Calculated properties

- SrPdAuSn<sub>2</sub> (#129): r2SCAN bare plasma frequency ω<sub>pl</sub> 5.23 eV, Fermi velocity v<sub>F</sub> (rms) 7.73 ×10⁵ m/s, interconnect figure of merit ρλ 14.3 ×10⁻¹⁶ Ω m², ħω_p,min 4.14 eV, largest principal plasma frequency 5.70 eV, resistivity × MFP along the best axis 12.0 ×10⁻¹⁶ Ω m²
- Y<sub>4</sub>MgRh<sub>5</sub> (#123): r2SCAN G-modulus 46.0 GPa, Young's modulus (Y) 122 GPa, Poisson coefficient 0.33, crystallographic density D<sub>x</sub> 7.85 g/cm^3, modulus of hydrostatic compression 118 GPa, Ranganathan–Ostoja-Starzewski anisotropy index 0.06
- Be<sub>3</sub>ZnSe<sub>4</sub> (#215), under 4 GPa pressure: LDA atomic volume 16.9 Å3/atom
- cubic SrTe(100)/monoclinic Y<sub>2</sub>GeO<sub>5</sub>(10-1) heterostructure: r²SCAN+rVV10 with HSE06 band edges valence band offset E<sub>v</sub>(film) − E<sub>v</sub>(substrate) 3.21 eV, conduction band offset E<sub>c</sub>(film) − E<sub>c</sub>(substrate) -0.45 eV
- Y2Ge2O7 (C2/m): HSE06 high-frequency dielectric constant 3.13, optical refractive index 1.77, linear birefringence 0.042, sub-bandgap reflectance 0.077, electronic polarisability 15.4 Å³ per formula unit; vs expt.: Y2Ge2O7 (P41212): refractive index 1.84
- CuFeO<sub>3</sub> (#148): HSE06 net spin moment 0.60 μ_B/atom
- BiGaO3 (P4mm): r2SCAN largest purely electronic Pockels coefficient r<sub>el</sub> 1.06 pm/V
- tetragonal GeO<sub>2</sub>(100) on hexagonal MoSe<sub>2</sub>(0001): r²SCAN+rVV10 W<sub>sep</sub> 0.317 J m⁻², closest atomic contact across the interface 3.15 Å, interface dipole (ID) 0.482 eV
- ZrTi<sub>2</sub>Pd (#123): r2SCAN zirconium electric field gradient (V<sub>zz</sub>) 2.99 ×10²¹ V/m², EFG asymmetry parameter η at the Zr site 0.00, magnitude of the Zr quadrupole coupling constant 12.7 MHz, highest NQR transition frequency for Zr 3.82 MHz, titanium electric field gradient (V<sub>zz</sub>) 1.65 ×10²¹ V/m², EFG asymmetry parameter η at the Ti site 0.00
- Sr4Mg3Pd2 (C2/m): r2SCAN bare plasma frequency ω<sub>pl</sub> 3.15 eV, Fermi velocity v<sub>F</sub> (rms) 4.33 ×10⁵ m/s, interconnect figure of merit ρλ 23.6 ×10⁻¹⁶ Ω m², ħω_p,min 2.92 eV, largest principal plasma frequency 3.26 eV, resistivity × MFP along the best axis 21.3 ×10⁻¹⁶ Ω m²
- LaMo<sub>2</sub>SbO<sub>9</sub> (#15): r2SCAN bulk modulus divided by modulus of rigidity 2.09, longitudinal sound velocity 3.95 km s⁻¹, transverse sound velocity 2.13 km s⁻¹, average sound velocity 2.38 km s⁻¹, Debye temperature (Θ<sub>D</sub>) 275 K, minimum lattice contribution to the thermal conductivity 0.69 W/(m K)
- K2CaSnO4 (P2/m): mBEEF (remark: doubtful) orientationally averaged effective hole mass (harmonic average) 1.533 m₀
- Pd<sub>5</sub>Au<sub>4</sub>Bi (#123): r2SCAN N(E<sub>F</sub>) with SOC 0.34 per eV per atom
- LiEuAsS3 (P21/c): HSE06 computed minimum direct band gap 1.24 eV; vs expt.: band gap 2.0 eV
- sudovikovite (PtSe<sub>2</sub>), +1.5% [11-20] uniaxial strain, lateral dimensions fixed: LDA (remark: doubtful: it relaxed to a cell whose proportions differ from the given one's by over 8%) lowest ω<sub>opt</sub>(Γ) (< 0 if imaginary) 158.6 1/cm
- Ba<sub>2</sub>LaAg<sub>5</sub>Se<sub>6</sub> (#12): AMSET (on r²SCAN's bands) μ<sub>n</sub> (photodiode) 13.3 cm²/(V s), hole mobility in the photodiode 11.7 cm²/(V s)
- C15H18ClNO (P-1): r²SCAN+rVV10 energy separation between the two highest valence bands 0.00 eV
- Li<sub>5</sub>Cr<sub>3</sub>(PO<sub>4</sub>)<sub>4</sub> (#1): r²SCAN+U n(Cr 3d) per atom summed over filled states 4.3, occupied Cr 3d band centre relative to the VBM -2.20 eV, n(P 3p) per atom summed over filled states 1.1, occupied P 3p band centre relative to the VBM -7.28 eV, n(O 2p) per atom summed over filled states 5.1, occupied O 2p band centre relative to the VBM -5.02 eV
- Ba2Pd3AuIn4 (P-4m2): r2SCAN average Ba Bader charge 1.30 e, average Pd Bader charge -0.91 e, average Au Bader charge -0.94 e, average In Bader charge 0.27 e
- Mg3ZnO4 (Pmmm): r2SCAN ε(0) 12.3
- K<sub>3</sub>Ni<sub>2</sub>PaO<sub>6</sub> (#12): r²SCAN+U modulus of the Ni atomic spin moment with SO coupling 1.70 μ_B, total spin moment (SOC included) 3.99 μB per formula unit
- 2H-VS2 (P63/mmc): r²SCAN+rVV10 net spin moment 0.33 μ_B/atom
- Ti3Pd5 (P4/mmm), +3% biaxial strain in the (001) plane: HSE06 electronic density of states near the Fermi level (within about 0.2 eV) 0.406 states/eV per atom, strain energy 21.71 meV/atom, avg. in-plane stress (+ = tension) 7.537 GPa
- monoclinic ZrO<sub>2</sub>, Nb<sub>Zr</sub>-O<sub>i</sub>: HSE06 (remark: Nb_Zr–O_i(-3) is lower with its parts further apart; the host may rearrange around Nb_Zr–O_i(-3)) pair binding energy for n-type limit, E<sub>F</sub> = E<sub>c</sub> (positive = bound) -0.45 eV